Calculations on Zn vacancy in 6H-ZnS in P63mc (site 2b at 1/3 2/3 0.83, in the growth that favours it most) with r2SCAN with HSE06 band edges (remark: further charges may be stable) yield a formation energy for EF in the middle of the band gap of 1.08 eV.
With r²SCAN, we obtain for the Re3S4Br(001) surface in P21/c, no. 14 (S termination above ReS2) a surface energy σ of 0.26 J/m².
Calculations on Tl3Co2F7 in C2 with r2SCAN+U+rVV10 yield an energy above the hull (EAH) of 1 meV atom⁻¹, a ρ_calc of 7.84 g/cm³ and an E_form (SOC) of -2.098 eV atom⁻¹.
Calculations on MgV2Se4 in C2/m, no. 12 with HSE (remark: doubtful: a missing or small moment may come from starting with too little spin, or none) yield a calculated electronic band gap of 0.00 eV.
In experiments on PdSn (Pnma), the volume is 18.74 Å³/atom (diffraction). With r²SCAN, we obtain for PdSn in P21/m, no. 11 an atomic volume of 19.0 A^3/atom.
Calculations on FrGdTe4 in P4/nbm, no. 125 with r2SCAN+rVV10 yield an average spin moment per Gd atom including induced moments of 7 μ_B.
Calculations on barium superoxide in P21/c, no. 14 with r²SCAN yield an effective valence band density of states (300 K) of 3.3e+20 cm^-3, a valence-band separation Ev1 − Ev2 within the VBM spin channel of 0.00 eV and an E_VBM − E_VBM(opposite spin) of 0.50 eV.
Calculations on Ni2FeGe in P4/mmm, no. 123 with r²SCAN yield a plasma frequency of 1.76 eV, a vF,rms of 2.07 ×10⁵ m/s, a ρ·λ of 36.6 ×10⁻¹⁶ Ω m², a lowest free-carrier plasma energy of 1.33 eV, a largest intraband plasma frequency of 1.94 eV and a ρ0λ along the best axis of 31.6 ×10⁻¹⁶ Ω m².
With r2SCAN+rVV10, we obtain for Ta0.6Al0.24Ge0.16O2.18 glass (remark: a learned potential made the glass) a Cahill-Pohl minimum thermal conductivity at 300 K of 0.84 W/(m K), a high-temperature limit of the Cahill-Pohl minimum thermal conductivity of 0.92 W/(m K), a longitudinal sound velocity vl of 4.43 km s⁻¹ and a transverse speed of sound of 2.44 km s⁻¹.
Calculations on AgZn2BO4 in I-42m, no. 121 with AFQMC on cohesion (with the RPA's size correction) yield an atomisation energy per atom calculated with AFQMC of 4.52 eV atom⁻¹ and a correlation fraction of the cohesive energy (E_coh^corr/E_coh) of 37.5 %.
With GGA-PBEsol, we obtain for Ni4ZnAl3 in P4/mmm, no. 123 (remark: without LO-TO splitting) a top zone-centre optical mode of 358 1/cm.
With GGA-PBEsol, we obtain for Mg2ZnO3 in P42/mmc an atomic volume of 14.5 A^3/atom.
With HSE06+D3(BJ), we obtain for GaSeH in P1, no. 1 a softest optical mode frequency at q = 0 (negative if unstable) of 57.90 1/cm.
With r2SCAN+rVV10, we obtain for Cu2ZnGeTe3S in Cm, no. 8 a partial DOS of S 3p states at EF per eV and S atom of 0.009.
With r2SCAN+rVV10, we obtain for PtTeCl2 in P21/m, no. 11 an average partial charge on platinum by Bader partitioning of -0.02 e, an average partial charge on tellurium by Bader partitioning of 0.94 e and an average partial charge on chlorine by Bader partitioning of -0.46 e.
In the lab, AgCd2GaSe4 (phase not stated) shows a band gap of 1.74 eV (77 K, approximate value). Calculations on AgCd2GaSe4 in Pm, no. 6 with HISS yield a calculated largest eigenvalue gap in the neighborhood of the Fermi level of 0.303 eV and a calculated energy separation between the highest filled and lowest empty states of 0.303 eV.
With r2SCAN+rVV10, we obtain for cubic RbCl(110) on cubic La2O3(110) an ideal work of separation of 0.42 J/m², a shortest nearest-neighbour distance across the interface of 2.81 Å and an interfacial dipole shift of 0.27 eV.
With r2SCAN+U, we obtain for NiGeTeO6 in P-31c (at 300 K) a phonon thermal conductivity in the a direction inside one 100 nm grain of 9.4 W/(m K), a lattice thermal conductivity along the b axis within a single 100 nm grain of 9.4 W/(m K) and a κL along c in a single 100 nm grain of 6.1 W/(m K).
Calculations on Cu2InS3 in Fdd2 with r²SCAN yield a formation energy of -0.54 eV atom⁻¹.
Calculations on a neutral Pd antisite on the Sn site in LaPdSn in P31m, no. 157 (27-atom supercell) with r2SCAN+SOC yield a DOS within ~0.4 eV of EF of 0.459 states/eV per atom.
With r2SCAN with HSE06 band edges, we obtain for a Rh interstitial in 3R-AgRhO2 (growth conditions giving the lowest defect formation energy) an E_f(q = +1, EF = E_VBM) of 3.64 eV, an E_f(q = 0, EF = E_VBM) of 4.79 eV and an E_f(q = -1, EF = E_VBM) of 5.97 eV.
With r2SCAN with HSE06 band edges, we obtain for Sn-site Al in TiSn3O8 in Immm, no. 71 (2b lattice site, (x, y, z) = (0, 0.5, 0.5), growth limit where this defect forms most easily) an E_f(q = +1, EF = E_VBM) of 1.86 eV and an E_f(q = -1, EF = E_VBM) of 2.61 eV.
With a hydrogen-like model (on r2SCAN's band mass), we obtain for H at an interstitial site in half-Heusler ScAuSn in F-43m, no. 216 (remark: a hydrogen-like estimate) an ionization energy of the deepest defect level, measured from the nearer band edge of 0.03 eV and an acceptor transition level relative to the valence band maximum of 0.03 eV.
With r²SCAN, we obtain for FeTeS in Pmn21 (at 300 K) a Λ_median of heat-carrying phonons of 68 nm, a median group velocity vg of the heat carriers of 3.2 km s⁻¹ and a median phonon scattering time for heat-carrying modes of 20 ps.